ThCaRb₂Se₄ (space group P2/m) by HSE06 => calculated minimum direct energy gap 2.77 eV, calculated band gap with SOC 2.66 eV, calculated SOC-corrected minimum direct gap 2.66 eV
AlInSr₂S₅ (space group Cmc2₁) by HSE06 => calculated minimum direct energy gap 3.02 eV, calculated band gap with SOC 3.01 eV
Cd₄OS₃ (space group Pmn2₁) by HSE06 => calculated minimum direct energy gap 1.77 eV
UK₂Br₆ (space group P-31m) by HSE06 => calculated minimum direct energy gap 3.16 eV
Pm₃CeCs₃S₈ (space group R-3m) by HSE06 (remark: 4f levels left out) => calculated minimum direct energy gap 2.49 eV
Al₄BaO₇ (space group Pmn2₁) by HSE06 => calculated minimum direct energy gap 6.26 eV, calculated band gap with SOC 6.06 eV
CsMoHP2O9 (space group P21/c) by HSE06 => calculated minimum direct energy gap 4.84 eV, calculated band gap with SOC 4.78 eV
PuLiNaO₃ (space group P2₁/m) by HSE06 => calculated minimum direct energy gap 2.83 eV
NF₃ (nitrogen trifluoride) (space group P2₁3) by HSE06 => calculated minimum direct energy gap 9.09 eV
C₁₃H₁₀F₂N₂O₃ (space group P-1) by r²SCAN+rVV10 => calculated minimum direct energy gap 3.49 eV
orthorhombic strontium zirconate (space group Pnma) by r²SCAN+D3 => calculated minimum direct energy gap 4.33 eV
AgGa3Te5 (space group P213) by HSE06 => calculated minimum direct energy gap 1.10 eV
GaTeCl (space group Pnnm) by HSE06 => calculated minimum direct energy gap 2.99 eV
Cm₂SCl₄ (space group C2/c) by r²SCAN => calculated minimum direct energy gap 3.27 eV
Au₂O₇Se₂ (space group Pba2) by HSE06 => calculated minimum direct energy gap 3.00 eV, calculated band gap with SOC 3.04 eV
LiCu2VO4 (space group I-42m) by r²SCAN+U => calculated minimum direct energy gap 1.74 eV
IrFeYO₆ (space group P-31c) by HSE06 => calculated minimum direct energy gap 1.60 eV
C₅H₄Br₂CuN (space group P2₁/c) by HSE06 => calculated minimum direct energy gap 3.13 eV, calculated band gap with SOC 2.86 eV
NpTbK₂O₆ (space group Fm-3m) by HSE06 (remark: 4f levels left out) => calculated minimum direct energy gap 3.11 eV, calculated band gap with SOC 2.75 eV, calculated SOC-corrected minimum direct gap 2.75 eV
TbPm₂Tl₃Te₆ (space group C2/m) by HSE06 (remark: 4f levels left out) => calculated minimum direct energy gap 1.76 eV, calculated band gap with SOC 0.81 eV, calculated SOC-corrected minimum direct gap 1.56 eV
GeSb₂Se₄ (space group R3m) by HSE06 => calculated minimum direct energy gap 0.33 eV
CsNaHgSe (space group P4/nmm) by HSE06 => calculated minimum direct energy gap 0.88 eV, calculated band gap with SOC 0.19 eV, calculated SOC-corrected minimum direct gap 0.76 eV
Lu₂Ba₃O₆ (space group I4/mmm) by HSE06 => calculated minimum direct energy gap 3.87 eV, calculated band gap with SOC 3.87 eV
C₁₄H₁₂N₂O₈ (space group P-1) by r²SCAN+rVV10 => calculated minimum direct energy gap 2.20 eV
RuNiZr₂Sb₂ (space group I-42d) by HSE06 => calculated minimum direct energy gap 1.13 eV, calculated band gap with SOC 0.83 eV, calculated SOC-corrected minimum direct gap 1.12 eV
ZnOHCl (space group P6₃mc) by HSE06 => calculated minimum direct energy gap 4.46 eV
Mg₃Si₅As₆ (space group R3) by r²SCANh => calculated minimum direct energy gap 2.44 eV, calculated band gap with SOC 1.91 eV, mass density 3.45 g/cc, signed distance to the hull of all other phases (positive above) 35 meV atom⁻¹
BiAgFr₂I₆ (space group Fm-3m) by HSE06 => calculated minimum direct energy gap 2.37 eV, calculated band gap with SOC 1.11 eV, calculated SOC-corrected minimum direct gap 1.74 eV
Pa₂CoBiO₈ (space group I-4) by r²SCAN+U => calculated minimum direct energy gap 1.10 eV, calculated band gap with SOC 1.03 eV
PbO (lead(II) oxide) (space group P4₂/mcm) by HSE06 => calculated minimum direct energy gap 1.08 eV; vs experiment: PbO (P4/nmm): smallest direct gap 2.84 eV (300 K, optical absorption)
Sn₃TiO₆ (space group R3) by HSE06 => calculated minimum direct energy gap 2.52 eV, calculated band gap with SOC 2.46 eV
TcPaFeO₆ (space group P-31c) by HSE06 => calculated minimum direct energy gap 2.40 eV